Simulation summary

According to r²SCAN+rVV10, CaHf3S6 [I41/amd] has a volume per atom of 21.7 Å³ per atom.

At the r²SCAN level, La6FeNiIn2 [I4mm] shows a volume per atom of 30.2 Å³ per atom.

At the r²SCAN level, Ge4SSe2Te [P2/m] (pressurized to 1.5 GPa) shows a volume per atom of 22.1 Å³ per atom.

According to r²SCAN, TiTa14Cr [Cmmm] has a volume per atom of 17.7 Å³ per atom.

At the r²SCAN+D3 level, PbBi2S4 [Pnma] shows a volume per atom of 25.0 Å³ per atom. Measurements on it find a volume of 25.19 Å³/atom (diffraction).

According to r²SCAN, MnCoSb [Fm-3m] has a volume per atom of 16.6 Å³ per atom.

At the HSE06 level, Cd3AlB8 [P6/mmm] shows a volume per atom of 10.4 Å³ per atom.

At the r²SCAN level, BaAgCd2F8 [P-1] shows a volume per atom of 15.4 Å³ per atom.

According to r²SCAN, SrRuTaO6 [P312] has a volume per atom of 14.1 Å³ per atom.

At the mBEEF level, CsPbTlCl6 [P312] shows a volume per atom of 37.8 Å³ per atom.

At the GGA-PBEsol level, Sn3Ge3Se2Te4 [Cm] shows a volume per atom of 27.1 Å³ per atom.

At the r²SCAN level, InAl5As3Sb3 [P3m1] (-1.5% biaxial strain in the (11-20) plane) shows a volume per atom of 26.5 Å³ per atom.